DFT results

Formula	Space group	Case	Method	Remark	Result	expt.
thorium monocarbide	-	(001)-cut slab, thickness ~8 Å, Y replacing the outermost Th atoms	v2-sregTM	-	DOS within ~0.2 eV of E_F 0.778 states/eV per atom	-
Co2Ag2Ir3	Cm, No. 8	biaxial ε_∥ = -1.6%, (001) plane	SevenNet-0 (machine-learned potential)	-	average volume per atom 14.5 Å^3/atom	-
Ba3AlF9	Pnma, No. 62	fluorine-site vacancy, on the 4c site with fractional coordinates (0.36, 0.25, 0.65)	r2SCAN with HSE06 band edges	-	number of unpaired electrons per defect of charge +1 0.00; number of unpaired electrons per defect of charge 0 1; number of unpaired electrons per defect of charge -1 0.00	-
CoNi6Rh	P4/mmm, No. 123	-	r2SCAN meta-GGA	-	ħω_p (intraband, unscreened) 6.12 eV; minimum principal-axis bare plasma energy ħω_p,min 6.07 eV; negative of the ratio of the real to the imaginary part of the permittivity at 633 nm 0.53; solar absorptivity of the opaque material 27 %; luminous transmittance of a 10 nm thick film 17 %; hyperbolic bandwidth 0.00 eV	-
Ca2Pt3Ga4Ge	P-4m2, No. 115	-	r2SCAN meta-GGA	-	color coordinate L* 85; a* -3; colour coordinate b* 10; C*_ab 10	-
Gd3FeO6	Cmc21, No. 36	evaluated at temperature T = 300 K	r2SCAN+U	-	upper cut-off frequency enclosing 50% of the integrated spectral thermal conductivity κ(ω) for 100 nm grains 62 1/cm; upper cut-off frequency enclosing 90% of the integrated spectral thermal conductivity κ(ω) for 100 nm grains 186 1/cm	-
CsC6HO4Cl2·2H2O	P21/c, No. 14	-	r2SCAN+rVV10	-	energy above the hull (EAH) 233 meV per atom; cohesive energy (E_coh) 4.75 eV atom⁻¹; ρ_calc 2.55 g/cm3	-
B19 TiAu	-	biaxial ε_∥ = +1%, (001) plane	EAM (force field)	-	average volume per atom 18.1 Å^3/atom	unstrained TiAu (Pm-3m): volume 17.23 Å³/atom (diffraction)
amorphous 58.6SiO2-36.6MgO-4.7K2O (mol%)	-	-	r2SCAN with HSE06's shift	a learned potential made the glass	calculated Tauc gap 5.893 eV; refractive index at 633 nm 1.536	-
Pd12CuBi3	P4/mmm, No. 123	-	r2SCAN meta-GGA	-	imaginary dielectric function ε_2 (interband only) at 0.5 eV 61; imaginary dielectric function ε_2 (interband only) at 0.75 eV 65; imaginary dielectric function ε_2 (interband only) at 1 eV 56; imaginary dielectric function ε_2 (interband only) at 1.25 eV 53; imaginary dielectric function ε_2 (interband only) at 1.5 eV 39; imaginary dielectric function ε_2 (interband only) at 2 eV 34	-
Zr2VNi	P4/mmm	-	r2SCAN meta-GGA	-	imaginary dielectric function ε_2 (interband only) at 3 eV 16; imaginary dielectric function ε_2 (interband only) at 5 eV 11	-
ZnPtAsO6	P-31c, No. 163	-	r2SCAN meta-GGA	-	relative change in magnetic moment per unit volumetric strain, (dM/M)/(dV/V) 0.08; hydrostatic bulk modulus 149 GPa	-
BaPd12Si6	R-3m	-	r2SCAN meta-GGA	-	partial DOS of Ba 5d states at E_F per eV and Ba atom 0.96; partial DOS of Pd 4d states at E_F per eV and Pd atom 0.27; partial DOS of Si 3p states at E_F per eV and Si atom 0.54	-
La3Mg3Pt2In	P-62m	-	r2SCAN meta-GGA	-	real permittivity ε′ at 633 nm -7.7; imaginary part of the dielectric function at 633 nm 17	-
SrCuSbOSe2	P21/m, No. 11	-	r2SCAN meta-GGA	-	average frequency weighted by the Sr partial VDOS 120 1/cm; average frequency weighted by the Cu partial VDOS 99 1/cm; average frequency weighted by the Sb partial VDOS 116 1/cm; average frequency weighted by the O partial VDOS 388 1/cm; average frequency weighted by the Se partial VDOS 128 1/cm	-
Mg14InBi	P-6m2, No. 187	calcium atom occupying a magnesium lattice site (next to 1 Bi, 1 In and 10 Mg), 1 out of 42	r2SCAN meta-GGA	-	ΔE_sub -0.28 eV	-